In experiments on V2O5 (Pmmn), the formation enthalpy is -1551 kJ/mol (powder, 298 K, standard enthalpy quoted from the CRC Handbook). r2SCAN meta-GGA predicts that orthorhombic V2O5 in Fdd2, No. 43 has an E_f of -2.43 eV per atom.
r2SCAN meta-GGA predicts that trigonal Ga9Cu37Si6 in P3, No. 143 has an E_f of -0.04 eV per atom.
optB88-vdW predicts that cubic NbGaBa2O6 in Fm-3m, No. 225 (remark: doubtful: it includes the strain energy of another functional's geometry) has an E_f of -3.13 eV per atom.
r2SCAN meta-GGA predicts that hexagonal FeMn3NbHf in P6_3mc, No. 186 has an E_f of -0.08 eV per atom.
r2SCAN meta-GGA gives triclinic GaPS2TeSe in P1, No. 1 an E_f of -0.36 eV per atom.
SevenNet-l3i5 (machine-learned potential) predicts that rhombohedral ZnMg4S5 in R3m, No. 160 has an E_f of -1.29 eV per atom.
vdW-DF-cx gives CuAgSi4Sb6 in Cm (remark: doubtful: it includes the strain energy of another functional's geometry) an E_f of 0.23 eV per atom.
r2SCAN meta-GGA gives triclinic TiFe3Bi3BaO12 in P1, No. 1 an E_f of -1.95 eV per atom.
r2SCAN meta-GGA predicts that tetragonal Mn6ScCa2Si6 in I4/mmm, No. 139 has an E_f of -0.49 eV per atom.
r2SCAN meta-GGA gives tetragonal AuPtPdNi in P4mm, No. 99 an E_f of -0.05 eV per atom.
DFT-LDA predicts that KNaTc2Cl12 in R-3m (remark: doubtful: it includes the strain energy of another functional's geometry) has an E_f of -1.16 eV per atom.
r2SCAN+rVV10 predicts that monoclinic Zr4TeS11 in Pm, No. 6 has an E_f of -1.33 eV per atom.
r2SCAN+U gives orthorhombic CoYb2RaO5 in Immm, No. 71 an E_f of -2.85 eV per atom.
rev-vdW-DF2 predicts that CsTmCdTe3 in Cmcm has an E_f of -1.07 eV per atom.
r2SCAN meta-GGA predicts that BaRuO4 in I41/a has an E_f of -1.81 eV per atom.
r2SCAN+rVV10 gives Rb2Zn2Te3 in C2/m an E_f of -0.83 eV per atom.
r2SCAN+rVV10 predicts that monoclinic Ni5Cr in C2/m, No. 12 has an E_f of 0.05 eV per atom.
HSEsol gives triclinic Zn8Cd15SrSe16S8 in P1, No. 1 an E_f of -0.83 eV per atom.
AM05 predicts that tetragonal Al3Ni8C in P422, No. 89 (remark: doubtful: it includes the strain energy of another functional's geometry) has an E_f of -0.03 eV per atom.
revTPSS gives orthorhombic TaAlO4 in Cmmm, No. 65 an E_f of -2.86 eV per atom.
r2SCAN+U gives a statistically disordered mixed crystal of MoxIr1−xO2 (x = 0.5) in P4_2/mnm, No. 136 an E_f of -1.54 eV per atom.
PBEsol+D3(BJ) predicts that In3Ga2AlP2As4 in P1 has an E_f of -0.22 eV per atom.
r2SCAN meta-GGA predicts that orthorhombic Ir2MgSr2 in Immm, No. 71 has an E_f of -0.30 eV per atom.
r2SCAN+U predicts that monoclinic MnSe2O5 in C2/c, No. 15 has an E_f of -1.23 eV per atom.
r2SCAN meta-GGA predicts that V6CoGa in Pm-3 has an E_f of -0.18 eV per atom.
r2SCAN meta-GGA gives tetragonal Ga2Cu2Ca in I4/mmm, No. 139 an E_f of -0.33 eV per atom.
r2SCAN meta-GGA predicts that yaroshevskite (V4Cu9O18Cl2) has an E_f of -1.51 eV per atom.
r2SCAN meta-GGA predicts that monoclinic Ga4Er2Ba6O15 in P2/c, No. 13 has an E_f of -2.91 eV per atom.
r2SCAN meta-GGA gives Ba4CuRe2O12 in C2/m an E_f of -2.40 eV per atom.
r2SCAN+rVV10 predicts that orthorhombic LiCsO in Cmce, No. 64 has an E_f of -1.57 eV per atom.
r2SCAN meta-GGA gives orthorhombic FeAsSe in Pmn2_1, No. 31 an E_f of -0.23 eV per atom.
rSCAN predicts that WCu2 in P6/mmm has an E_f of 0.41 eV per atom.